According to DFT (PBEsol), NaZnAs [P4/nmm] has an a-axis lattice constant of 4.123 angstrom, a lattice constant c of 7.042 angstrom, a mass density of 4.530 g cm⁻³, a mean NN distance of 2.725 angstrom, a minimum first-shell coordination distance d_min of As of 2.569 angstrom and a maximum distance from As to its first-shell neighbors of 2.569 angstrom. Experimentally, NaZnAs (P4/nmm) has a = 4.176 Å.